| crystal | space group | system | functional | remark | result | measured |
|---|---|---|---|---|---|---|
| dizirconium silicide (Zr2Si) | I4/mcm | - | DFT-r2SCAN | - | volume 19.4 A^3/atom | volume = 19.39 Å³/atom (diffraction) |
| Cs2 Hg1 Te2 | Pbam | - | DFT-PBE | - | total magnetic moment per atom 0.00 μB/atom | - |
| HfTi2O | Cmmm | - | DFT-r2SCAN | - | volume 14.5 A^3/atom | - |
| Fe6 Mn2 Nb4 Y1 | P6/mmm | - | DFT-r2SCAN | the magnetic order is undecided | largest atomic magnetic moment 3.34 μB; magnetic polarization J 0.00 T; Fermi-level spin polarization magnitude 0.0 %; FM stabilisation energy against the most favourable competing order -38 meV per magnetic atom | - |
| B4 Br1 K1 O6 | P3 | - | DFT-r2SCAN | - | heat of formation -2.38 eV/atom | - |
| Hf2 Mo1 Tc1 | Fm-3m | - | DFT-r2SCAN | - | mass density 12.99 g/cm3; formation energy ΔEcp relative to the most competing phases 134 meV atom⁻¹; cohesive energy of the solid 6.35 eV/atom; electronic density of states at the Fermi level N(EF) 1.33 per eV per atom | - |
| S1 Sb4 Se1 Te4 | - | nanosheet | revPBE | doubtful | ionization energy 5.46 eV | - |
| sulfur dichloride (SCl2) | P21 | - | r2SCAN+D4 | - | volume 28.7 A^3/atom | - |
| half-Heusler yttrium platinum antimonide | - | P = 0.5 GPa | HSE06@PBE | - | theoretical energy band gap 0.75 eV | YPtSb (F-43m) at ambient pressure: band gap = 0.16 eV (high-temperature resistivity) |
| chalcopyrite cadmium germanium phosphide | I-42d | - | r2SCAN, of the electrons alone, at long wavelengths | - | optical birefringence 0.020; index of refraction (n) 3.279 | size of the birefringence = 0.0135 (at 2100 nm, optically positive, prism), refractive index = 3.15 (chalcopyrite, at 10600 nm) |
| Hf1 Na2 Se3 | C2/m | - | DFT-PBE | - | mass density 5.25 g/cm3; formation energy ΔEcp relative to the most competing phases -95 meV atom⁻¹; cohesive energy of the solid 4.04 eV/atom | - |
| A15 V3Ir | - | - | DFT-PBEsol | - | density of states within about 0.2 eV of the Fermi energy 0.686 states/eV per atom | - |
| Li3 Mn1 Nb1 O5 | P-1 | - | r2SCAN+U | - | smaller of the donor d-orbital contribution to the VBM and the acceptor d-orbital contribution to the CBM 51 % | - |
| RbGeICl2 | Cm | - | r2SCAN+rVV10 | without LO-TO splitting | top zone-centre optical mode 240 cm⁻¹ | - |
| Ba1 Fe2 O5 Pd1 | Pmma | transition: Néel | r2SCAN linear response, mean field | - | mean-field T_N from linear-response exchange constants 1271 K | - |
| MgHF | C2/m | - | DFT-HSE06 | - | low-frequency dielectric constant 4.1 | - |